First-principles data

YbOCl in P4/nmm / r2SCAN+rVV10 / formation energy -3.11 eV/atom; vs experimental value: YbOCl (R-3m): formation enthalpy = -954.6 kJ/mol, or -3.298 eV/atom (powder, 298 K, oxide melt drop solution calorimetry)
BeTiSi in No. 194 / DFT-LDA / formation energy -0.59 eV/atom
La4PbBi in I4mm / r2SCAN meta-GGA / formation energy -0.80 eV/atom
Cs$_{3}$TlF$_{6}$ in No. 139 / r2SCAN meta-GGA / formation energy -2.58 eV/atom
Cs$_{2}$PoSe$_{3}$ in No. 8 / r2SCAN+rVV10 / formation energy -0.87 eV/atom
Y4ZrGe3 in P-31m / GGA-PBE / formation energy -0.81 eV/atom
NaTl4Te2I in I4/mcm / r2SCAN+rVV10 / formation energy -0.62 eV/atom
KVF$_{3}$ in No. 20 / r2SCAN+rVV10 / formation energy -3.08 eV/atom
Li$_{3}$ICl$_{6}$ in No. 2 / r2SCAN+D4 / formation energy -1.36 eV/atom
Cr$_{5}$Ga$_{2}$Si in No. 140 / r2SCAN meta-GGA / formation energy -0.09 eV/atom
BaAlGe in No. 187 / rev-vdW-DF2 / formation energy -0.54 eV/atom
La$_{2}$CCl$_{2}$ in No. 164 / r2SCAN+D4 / formation energy -1.68 eV/atom
BaTi$_{4}$S$_{8}$ in No. 166 / r2SCAN meta-GGA / formation energy -1.74 eV/atom
FeIr(BO$_{3}$)$_{2}$ in No. 148 / r2SCAN+U / formation energy -1.94 eV/atom
Hg$_{3}$(BO$_{3}$)$_{2}$ in No. 167 / PBE0 / formation energy -1.34 eV/atom
tetragonal YPO$_{4}$ / DFT-LDA / formation energy -3.36 eV/atom